[Boltzmann equation in the hybrid HSE06] cadmium diarsenide (CdAs2) [I4122, No. 98], temperature: 300: orientationally averaged κ_ph at T = 300 K from the BTE with HSE06 force constants = 3.46 W m⁻¹ K⁻¹, min. principal κ_L (300 K, BTE, HSE06) = 2.71 W m⁻¹ K⁻¹, anisotropy factor κ_lat(max)/κ_lat(min) at T = 300 K from the BTE with the HSE06 hybrid functional = 1.83, mean frequency-normalised phonon linewidth at 300 K from HSE06 Boltzmann transport = 1.90 %, wave-like tunneling fraction of κ_L at 300 K from the Boltzmann transport equation with HSE06 = 3.00 %
[Boltzmann equation in the hybrid HSE06] defect chalcopyrite zinc aluminum telluride, temperature: 300: orientationally averaged κ_ph at T = 300 K from the BTE with HSE06 force constants = 5.82 W m⁻¹ K⁻¹, min. principal κ_L (300 K, BTE, HSE06) = 5.57 W m⁻¹ K⁻¹, anisotropy factor κ_lat(max)/κ_lat(min) at T = 300 K from the BTE with the HSE06 hybrid functional = 1.14, mean frequency-normalised phonon linewidth at 300 K from HSE06 Boltzmann transport = 0.76 %, wave-like tunneling fraction of κ_L at 300 K from the Boltzmann transport equation with HSE06 = 0.62 %
[Boltzmann equation in the hybrid HSE06] rhombohedral perovskite lanthanum aluminate, temperature: 300, grain: 20: orientationally averaged κ_ph at T = 300 K from the BTE with HSE06 force constants = 9.09 W m⁻¹ K⁻¹, min. principal κ_L (300 K, BTE, HSE06) = 8.33 W m⁻¹ K⁻¹, anisotropy factor κ_lat(max)/κ_lat(min) at T = 300 K from the BTE with the HSE06 hybrid functional = 1.27, mean frequency-normalised phonon linewidth at 300 K from HSE06 Boltzmann transport = 2.18 %, wave-like tunneling fraction of κ_L at 300 K from the Boltzmann transport equation with HSE06 = 7.89 %, average lattice thermal conductivity at 300 K for a grain size of 20 nm (HSE06) = 6.1 W m⁻¹ K⁻¹; vs measured: thermal conductivity 9 W/(m K) (295 K)
[Boltzmann equation in the hybrid HSE06] BeCo2O4 [Pnma, No. 62], temperature: 300: orientationally averaged κ_ph at T = 300 K from the BTE with HSE06 force constants = 81.91 W m⁻¹ K⁻¹, lowest principal lattice thermal conductivity κ_lat at T = 300 K with the HSE06 hybrid functional = 73.1 W m⁻¹ K⁻¹, anisotropy factor κ_lat(max)/κ_lat(min) at T = 300 K from the BTE with the HSE06 hybrid functional = 1.23, mean frequency-normalised phonon linewidth at 300 K from HSE06 Boltzmann transport = 0.26 %, wave-like tunneling fraction of κ_L at 300 K from the Boltzmann transport equation with HSE06 = 0.52 %